Simulation summary

Within PET-OMAD-S (machine-learned potential), NiAs-type rhodium monotelluride (remark: without LO-TO splitting) is found to have a highest-frequency Γ mode without LO–TO splitting of 206 cm⁻¹.
Within PBEsol, harmonic, BaIn2Pb2 (space group I4/mmm) (element: Ba) is found to have a PBEsol frequency of the lowest zone-center optical mode (imaginary given as negative) of 27 cm⁻¹, a highest zone-centre vibrational frequency in PBEsol neglecting LO–TO splitting of 162 cm⁻¹, a PBEsol frequency of the softest cell-doubling mode (negative values denote imaginary modes) of 23 cm⁻¹, a PBEsol frequency of the most unstable phonon mode (negative, or 0 if no mode is unstable) of 0 cm⁻¹, an ω_max (PBEsol phonons) of 166 cm⁻¹ and an average phonon wavenumber in GGA-PBEsol of 73 cm⁻¹.
Within r2SCAN meta-GGA, uranic oxide (space group Fm3̄m) is found to have an average volume per atom of 9.7 Å3/atom. Measurements on UO3 (Pm-3m) find a volume of 17.82 Å³/atom (diffraction).
Pt₂CuAl (space group I4̄m2) was studied in DFT (PBEsol), where its average volume per atom equals 13.9 Å3/atom.